First-principles data

[DFT-r2SCAN] MgAg6Al2 [P4_2/mnm, no. 136]: E_hull = 31 meV per atom, cohesive energy of the solid = 2.98 eV/atom, DOS(E_F) = 0.25 per eV per atom, unenhanced Sommerfeld coefficient γ = 5.40 mJ/(mol K²), theoretical density = 7.96 g cm⁻³
[DFT-r2SCAN] Y2O2(CN2) [P63/mmc]: constant-volume heat capacity at 50 K = 14.7 J/(mol K), constant-volume heat capacity at 100 K = 52.5 J/(mol K), constant-volume heat capacity at 200 K = 101.5 J/(mol K), constant-volume heat capacity at 298 K = 126.0 J/(mol K), constant-volume heat capacity at 600 K = 153.3 J/(mol K), constant-volume heat capacity at 1000 K = 164.5 J/(mol K)
[PET-MAD, harmonic, at constant volume, on a structure that the potential relaxed and DFT didn't] LaNiB [Cmce]: harmonic heat capacity at 298 K by a learned potential = 64.8 J/(mol K)
[PBEsol+DMFT] LaYIrPd [F-43m, no. 216]: electronic heat capacity coefficient = 5.364 mJ/(mol K²)
[PBEsol+DMFT] CoCu2 [Cmcm, no. 63]: electronic heat capacity coefficient = 45.51 mJ/(mol K²)
[DFT-r2SCAN] La2Ru2Zn [C2/c, no. 15]: E_hull = 48 meV per atom, cohesive energy of the solid = 4.67 eV/atom, DOS(E_F) = 0.37 per eV per atom, unenhanced Sommerfeld coefficient γ = 4.35 mJ/(mol K²), theoretical density = 8.34 g cm⁻³
[r2SCAN+rVV10] amorphous Si72Y18Al10 oxide (remark: a learned potential made the glass): vibrational entropy S_vib at 300 K = 1.84 k_B per atom, phonon zero-point energy = 96.3 meV per atom
[r2SCAN, quasi-harmonic to first order, at constant pressure, with the electrons' part, if any] ScAlO3 [Pbcn, no. 60]: r2SCAN isobaric heat capacity at 300 K = 87.5 J/(mol K)
[DFT-r2SCAN] TbNiBC [P4/nmm]: E_hull = 0.0 meV per atom, DOS(E_F) = 0.17 per eV per atom, unenhanced Sommerfeld coefficient γ = 1.60 mJ/(mol K²), theoretical density = 8.24 g cm⁻³
[DFT-r2SCAN] EuBe2P2 [P-3m1, no. 164]: E_hull = 0.0 meV per atom, cohesive energy of the solid = 4.16 eV/atom, DOS(E_F) = 0.21 per eV per atom, unenhanced Sommerfeld coefficient γ = 2.50 mJ/(mol K²), theoretical density = 4.63 g cm⁻³
[DFT-r2SCAN] La3AlO6 [Cmc2_1, no. 36]: constant-volume heat capacity at 50 K = 37 J/(mol K), constant-volume heat capacity at 100 K = 93 J/(mol K), constant-volume heat capacity at 200 K = 165 J/(mol K), constant-volume heat capacity at 298 K = 200 J/(mol K), constant-volume heat capacity at 600 K = 234 J/(mol K), constant-volume heat capacity at 1000 K = 244 J/(mol K)
[DFT-r2SCAN] Cu3Au3Al2 [Immm, no. 71]: E_hull = 76 meV per atom, cohesive energy of the solid = 3.82 eV/atom, DOS(E_F) = 0.29 per eV per atom, unenhanced Sommerfeld coefficient γ = 5.44 mJ/(mol K²), theoretical density = 11.82 g cm⁻³, E_form (SOC) = -0.195 eV/atom
[r2SCAN+rVV10] rock-salt SnSe [Fm-3m, no. 225]: E_hull = 40 meV per atom, cohesive energy of the solid = 3.52 eV/atom, DOS(E_F) = 0.013 per eV per atom, unenhanced Sommerfeld coefficient γ = 0.06 mJ/(mol K²), theoretical density = 6.13 g cm⁻³, E_form (SOC) = -0.428 eV/atom; vs lab value: SnSe (Pnma): cohesive energy 619 kJ/mol (heats of formation), formation enthalpy -83.27 kJ/mol (298 K, Knudsen effusion mass spectrometry); SnSe (orthorhombic, Pnma): density 6.18 g/cm³
[PBEsol+DMFT] NbSn3S8 [P-3m1, no. 164]: electronic heat capacity coefficient = 18.16 mJ/(mol K²)
[DFT-r2SCAN] ZnGaBi [F-43m, no. 216]: E_hull = 153 meV per atom, cohesive energy of the solid = 2.06 eV/atom, DOS(E_F) = 0.05 per eV per atom, unenhanced Sommerfeld coefficient γ = 0.36 mJ/(mol K²), theoretical density = 7.89 g cm⁻³, E_form (SOC) = 0.159 eV/atom
[DFT-r2SCAN] NiPd2Pt5 [I4/mmm, no. 139]: E_hull = 0.0 meV per atom, cohesive energy of the solid = 5.23 eV/atom, DOS(E_F) = 1.03 per eV per atom, unenhanced Sommerfeld coefficient γ = 19.44 mJ/(mol K²), theoretical density = 17.57 g cm⁻³, E_form (SOC) = -0.068 eV/atom
[DFT-r2SCAN] TiNbCAs [P-6m2, no. 187]: cohesive energy of the solid = 6.31 eV/atom, DOS(E_F) = 0.24 per eV per atom, unenhanced Sommerfeld coefficient γ = 2.28 mJ/(mol K²), theoretical density = 6.87 g cm⁻³
[DFT-r2SCAN] HfTi2Ge [Cmcm, no. 63]: cohesive energy of the solid = 5.46 eV/atom, DOS(E_F) = 0.69 per eV per atom, unenhanced Sommerfeld coefficient γ = 6.52 mJ/(mol K²), theoretical density = 8.14 g cm⁻³, E_form (SOC) = -0.560 eV/atom
[DFT-r2SCAN] Sr2Pd4GaGe3 [P-4m2, no. 115]: E_hull = 20 meV per atom, cohesive energy of the solid = 4.18 eV/atom, DOS(E_F) = 0.51 per eV per atom, unenhanced Sommerfeld coefficient γ = 12.0 mJ/(mol K²), theoretical density = 7.47 g cm⁻³
[DFT-r2SCAN] Sc2Au7Zn12 [P-3, no. 147]: E_hull = 39 meV per atom, cohesive energy of the solid = 2.69 eV/atom, DOS(E_F) = 0.34 per eV per atom, unenhanced Sommerfeld coefficient γ = 16.8 mJ/(mol K²), theoretical density = 10.77 g cm⁻³, E_form (SOC) = -0.338 eV/atom
[DFT-r2SCAN] La3AuO6 [P2/m]: constant-volume heat capacity at 50 K = 47 J/(mol K), constant-volume heat capacity at 100 K = 105 J/(mol K), constant-volume heat capacity at 200 K = 176 J/(mol K), constant-volume heat capacity at 298 K = 208 J/(mol K), constant-volume heat capacity at 600 K = 237 J/(mol K), constant-volume heat capacity at 1000 K = 245 J/(mol K)
[DFT-r2SCAN] Ba2CaS3 [P-3m1, no. 164]: entropy S at T = 298.15 K = 215.52 J/(mol K)
[DFT-r2SCAN] HfNb2B4 [Immm, no. 71]: E_hull = 12 meV per atom, cohesive energy of the solid = 7.22 eV/atom, DOS(E_F) = 0.14 per eV per atom, unenhanced Sommerfeld coefficient γ = 2.31 mJ/(mol K²), theoretical density = 8.99 g cm⁻³, E_form (SOC) = -0.933 eV/atom
[PBEsol+DMFT] MgFe2B2 [I4/mmm, no. 139]: electronic heat capacity coefficient = 29.105 mJ/(mol K²)